Simulation summary

r²SCAN+rVV10 gives Na$_2$ZnSn$_2$S$_6$ (Fdd2, No. 43) a V/N of 25.1 Å^3/atom. Experiment gives it a volume of 25.28 Å³/atom (293 K, diffraction).